| Formula | Symmetry | System | Method | Bulk modulus [GPa] | observed |
|---|---|---|---|---|---|
| IrCu8 | I4/mmm | - | SevenNet-l3i5 (machine-learned potential) | 164 | - |
| Pb1 Pt2 Sc5 | I4/mcm | spin polarization neglected | DFT (r2SCAN) | 72 | - |
| Cu1 La1 Ni1 Sn2 | P4/nmm | - | DFT (r2SCAN) | 94 | - |
| Ta2Ni2GeSi | Pmc21 | - | DFT (r2SCAN) | 227 | - |
| α-tin selenide | - | - | RPBE | 9 | bulk modulus 31 GPa (isothermal) |
| Ca1 Mg3 | Fm-3m | - | DFT (r2SCAN) | 32 | - |
| Al2 Ge1 Pt1 Sr1 | I4mm | - | DFT (r2SCAN) | 87 | - |
| As2 Fe1 Ta6 | P-62m | - | DFT (r2SCAN) | 217 | - |
| SrCa2S3 | P-3m1 | - | DFT (PBEsol) | 58 | - |
| C1 S2 Sc6 Se3 | C2/m | - | DFT (r2SCAN) | 98 | - |
| F1 Se2 Sr1 Y1 | P4/nmm | - | DFT (r2SCAN) | 58 | - |
| Ba1 Cd4 Er1 | P6/mmm | - | DFT (r2SCAN) | 43 | - |
| Nb1 Rh2 Sn2 Ta1 | Pm | - | DFT (r2SCAN) | 175 | - |
| In2 P2 S6 | Pc | - | r2SCAN+rVV10 | 19 | - |
| Sb2 Si2 Ti5 | Cmce | - | DFT (r2SCAN) | 122 | - |
| Cu2 Pt7 | P-31m | - | DFT (r2SCAN) | 248 | - |
| Rh2 Ta1 Zn1 | P4/mmm | - | DFT (PBEsol) | 216 | - |
| KBeP | Pnma | - | r2SCAN+rVV10 | 32 | - |
| Al1 As5 B1 Ga3 | Imm2 | - | DFT (PBEsol) | 79 | - |
| Ca2 P2 Sr1 | P-3m1 | - | r2SCAN+rVV10 | 45 | - |
| F1 Nd1 Te1 | P4/nmm | - | DFT (r2SCAN) | 76 | - |
| Al1 C2 O6 Rb1 | R-3 | - | PET-OMat-S (machine-learned potential) | 61 | - |
| Fe4Co | Cmmm | - | DFT (r2SCAN) | 190 | - |
| As1 In3 Se4 Zn1 | P1 | - | r2SCAN+rVV10 | 37 | - |
| B2 C1 Ni2 Pr1 | I4/mmm | - | DFT (r2SCAN) | 180 | - |
| Al1 Ni3 Pt1 Ti1 | I4/mmm | - | DFT (r2SCAN) | 209 | - |
| As1 Au1 Ca1 Sr1 | F-43m | - | r2SCAN+rVV10 | 53 | - |
| Ba2 Ca1 Co8 O14 Y1 | P1 | - | r2SCAN+U | 114 | - |
| Fe8 Nb3 Zr1 | P-4m2 | - | DFT (PBEsol) | 215 | - |
| Pu2C3-type thorium sesquicarbide | - | - | DFT (r2SCAN) | 151 | - |
| Ca2Au2SbAs | P3m1 | - | DFT (r2SCAN) | 58 | - |
| barium magnesium fluoride (BaMgF4) | Cmc21 | - | DFT (r2SCAN) | 61 | bulk modulus 60.65 GPa (orthorhombic, 293 K, adiabatic, Hill average of single-crystal constants, ultrasonic pulse) |